Calculated properties

## Sc₄RhGa₃ (space group #25)
r²SCAN results
volume: 19.0 Å³/atom

## Sr₄ZnAl (space group #123)
r²SCAN results
volume: 38.2 Å³/atom

## LiBC₄N₄ (space group #215)
r²SCAN results
volume: 16.6 Å³/atom

## Mg₂CuInSe₄ (space group #8)
HSE results
volume: 25.7 Å³/atom

## Ti₃O₃N₂ (space group #38)
HSE results
volume: 11.2 Å³/atom

## SrAuSb (space group #187)
AM05 results
volume: 28.0 Å³/atom
measured: SrAuSb (P63/mmc): volume 27.40 Å³/atom (diffraction)

## Nb₈PdGe₂Sb₄ (space group #121)
r²SCAN results
volume: 18.6 Å³/atom

## Sc₇C₅ (space group #12)
r²SCAN results
volume: 14.2 Å³/atom

## Cs2TaI2Cl4 (space group I4/mmm)
r2SCAN+rVV10 results
volume: 34.3 Å³/atom

## Y₂NiZnSi₂ (space group #25)
AM05 results
volume: 18.3 Å³/atom

## TiGeO₄ (space group #119), biaxial ε∥ = -1.2%, (110) plane
GGA-PBEsol results
volume: 10.9 Å³/atom

## layered hexagonal MgMoN₂, biaxial ε∥ = +3%, (0001) plane
optB88-vdW results
volume: 10.5 Å³/atom
measured: unstrained MgMoN2 (P63/mmc): volume 9.68 Å³/atom (298 K, diffraction)

## ScPt₅Bi₂ (space group #139)
r²SCAN results
volume: 21.2 Å³/atom

## CdIn₂SiAs₂P₂ (space group #42)
PET-OMAD-S (machine-learned potential) results
volume: 24.5 Å³/atom

## AlSbSe₂Te (space group #156)
vdW-DF3-opt2 results
volume: 25.8 Å³/atom

## In3AlP2As2 (space group Pmm2)
PET-MAD-S 1.6 (machine-learned potential) results
volume: 25.6 Å³/atom

## In0.631Al0.369P (space group F-43m), random alloy
r2SCAN+rVV10 results
volume: 23.4 Å³/atom

## Ru2AlSi (space group Fm-3m)
r²SCAN results
volume: 12.6 Å³/atom

## HfZr₂Ga₃Al₆ (space group #69)
r²SCAN results
volume: 17.3 Å³/atom

## W₂Pt₂AlCu (space group #11)
PET-OMAD-S (machine-learned potential) results
volume: 14.5 Å³/atom

## Ca₃Al₄Si₆ (space group #164)
r²SCAN results
volume: 21.0 Å³/atom

## Ta₁₂Os₃Ru (space group #139)
r²SCAN results
volume: 16.9 Å³/atom

## TiAl3-type Pd₃In (space group #139), biaxial ε∥ = -1%, (001) plane
GGA-PBEsol results
volume: 15.6 Å³/atom

## Cd4S3Te (space group Cm), -1.5% uniaxial strain along [100]
HSE results
volume: 27.6 Å³/atom